First-principles data

RuRhP<sub>2</sub> in P2<sub>1</sub>/m by r2SCAN => signed spin polarisation of the current (majority +, minority −) 0.0 %, minimum plasma frequency over all directions 2.73 eV, maximum plasma frequency over all directions 4.48 eV, resistivity–MFP product 24.3 10⁻¹⁶ Ω m², minimum ρλ over the transport axes 14.6 10⁻¹⁶ Ω m², ρ<sub>0λ</sub> along the worst transport axis 42.9 10⁻¹⁶ Ω m²
rorisite (CaFCl), -1.5% (001) biaxial strain by PBEsol => lattice parameter along the a axis 3.794 Å, unit cell dimension c 6.897 Å, mass density 3.163 g/cc, average nearest-neighbor distance 2.518 Å, distance from calcium to the closest atom in its first coordination shell 2.326 Å, longest Ca–X distance (X = first-shell neighbor) 2.326 Å; vs measured: unstrained CaFCl (P4/nmm): a = 3.89, c = 6.81 Å (X-ray diffraction)
ZnSe in P4/nmm, -1.5% (001) biaxial strain by PBEsol+D3(BJ)-ATM => calculated min. direct gap 1.519 eV; vs measured: unstrained ZnSe (zincblende, F-43m): band gap 2.7 eV (298 K)
BaSnGe<sub>3</sub>O<sub>9</sub> in P-6c2 by r2SCAN => mean atomic volume 15 A^3/atom; vs measured: volume 15.04 Å³/atom (diffraction)
Mo<sub>3</sub>S<sub>6</sub>I<sub>2</sub> in P-62m by r2SCAN+D4 => mean atomic volume 28 A^3/atom
VO<sub>2</sub> in I4<sub>1</sub>/amd, without spin polarization by r2SCAN => enthalpy of formation -2.5 eV atom⁻¹; vs measured: VO2 (P21/c): formation enthalpy -717.6 kJ/mol (298.15 K)
NaBa<sub>2</sub>InO<sub>2</sub>(O<sub>2</sub>)<sub>2</sub> in C2 by HSE06 => calculated minimum direct band gap 4.11 eV
RhPS in Pca2<sub>1</sub> by GW (G0W0@r2SCAN) => calculated bandgap 2.1 eV
TaRhAl<sub>2</sub> in P4/mmm by PBEsol => lowest q = 0 optical phonon frequency ν<sub>opt</sub> (minus sign if imaginary) 102.1 1/cm, e-ph resistivity at 300 K (I ∥ ab) 15.07 μΩ cm, phonon-limited electrical resistivity ρ<sub>c</sub> at 300 K 27.75 μΩ cm, dimensionless electron–phonon coupling λ<sub>el</sub>-ph 0.429, electron mean free path at 300 K 6.830 nm
villiaumite (NaF) by PBE0@PBE => calculated min. direct gap 9.269 eV; vs measured: band gap 11.6 eV (NaCl structure)
defect chalcopyrite ZnGa<sub>2</sub>Te<sub>4</sub> by LDA => calculated min. direct gap 1.117 eV; vs measured: band gap 1.35 eV (defect chalcopyrite, 298 K, structure uncertain)
Ba2NiTaO6 in Fm-3m by r2SCAN+U => max. atomic moment 1.41 μB, saturation magnetisation μ_0M_s 0.09 T, magnitude of the spin polarization at the Fermi level 100 %, min(E<sub>non</sub>-FM) − E<sub>FM</sub> 4.6 meV per magnetic atom
KLaWH<sub>9</sub> in P-6m2 by a learned potential, which relaxed it where DFT didn't => average atomic volume at the MLIP-relaxed geometry 11.32 A^3/atom, MLFF formation energy at the MLFF-optimized geometry -0.209 eV atom⁻¹, energy above hull (E<sub>hull</sub>) from relaxation with only a machine learning interatomic potential 72 meV per atom
Gd<sub>2</sub>O<sub>2</sub>Se in P-3m1 by HSE06 => enthalpy of formation -3.2 eV atom⁻¹
Sr3Zr2O7 in I4/mmm by WC => calculated min. direct gap 3.367 eV
Cd<sub>3</sub>S<sub>2</sub>Se in I-4m2, substitutional P impurity at the Se site, site fraction 1/5 by PBE (remark: doubtful: the moment doesn't fit the electron count, so bands are partly filled on this k-mesh) => M<sub>tot</sub> per cell 0.852 μB, max. atomic spin moment m<sub>s</sub> 0.191 μB
Ta<sub>2</sub>HfC<sub>3</sub> in I4/mmm, in the Ta<sub>2</sub>NbC<sub>3</sub> lattice by PBEsol => resistivity ρ at 300 K 15 μΩ cm
Li<sub>2</sub>CN<sub>2</sub> in I4/mmm by r2SCAN => calculated minimum direct band gap 4.06 eV
Ge<sub>2</sub>MoCrTe<sub>6</sub> in R3, 2D form, 1L nanosheet by PBE+D3(BJ) => cleaving energy 0.5 J/m2
RbLiSiP<sub>2</sub> in Cccm by r2SCAN+rVV10 => mass density 2.67 g/cc, atomization energy per atom 3.54 eV atom⁻¹
wolframite-type ScNbO<sub>4</sub> by r2SCAN => mass density 4.80 g/cc, decomposition energy (negative if stable) -54 meV per atom, atomization energy per atom 6.98 eV atom⁻¹
Ca<sub>4</sub>GdMg<sub>4</sub> in I4/mmm by PBE => max. atomic moment 7.18 μB, saturation magnetisation μ_0M_s 0.00 T, magnitude of the spin polarization at the Fermi level 0.0 %, min(E<sub>non</sub>-FM) − E<sub>FM</sub> -3 meV per magnetic atom
NaCuTe in P4/nmm by PBE => mass density 5.13 g/cc, decomposition energy (negative if stable) 29 meV per atom, atomization energy per atom 2.82 eV atom⁻¹
PtCu2Al in Fm-3m by PW91 (remark: without LO-TO splitting) => highest Γ-point phonon frequency 238 1/cm
MnNiGeSb in P3m1 by PET-OMat, harmonic (on a structure that the potential relaxed and DFT didn't) => frequency of the softest zone-centre optic mode with a machine-learning interatomic potential (negative when imaginary) 140 1/cm, ML-potential frequency of the top Gamma-point phonon excluding the LO shift 261 1/cm, lowest phonon frequency at cell-doubling wavevectors from a machine-learning potential (negative if imaginary) 63 1/cm, MLIP minimum phonon frequency ω<sub>min</sub> (negative if imaginary, otherwise 0) 0 1/cm, phonon ω<sub>max</sub> (MLIP) 270 1/cm, MLIP-predicted mean phonon wavenumber 158 1/cm
RbKHgTe<sub>2</sub> in I-4m2 by HSEsol => calculated bandgap 0.4 eV
HfTi2N3 in I4/mmm by optB88-vdW => mean atomic volume 10 A^3/atom
scheelite NaReO<sub>4</sub> by PBE => calculated minimum direct band gap 3.80 eV
TaFe<sub>3</sub>B<sub>2</sub> in P6/mmm, without spin polarization by r2SCAN => mass density 10.48 g/cc, atomization energy per atom 5.85 eV atom⁻¹, N(E<sub>F</sub>) 0.91 per eV per atom
NaCN<sub>2</sub>H in Pbcm by r2SCAN, of the electrons alone, at long wavelengths => refractive index 1.574, linear birefringence 0.290
Rb<sub>2</sub>NiBr<sub>5</sub> in P4/mmm by r2SCAN+rVV10 => enthalpy of formation -1.2 eV atom⁻¹
CaAg<sub>2</sub>HgCl<sub>6</sub> in R-3 by r2SCAN+rVV10 => calculated bandgap 2.1 eV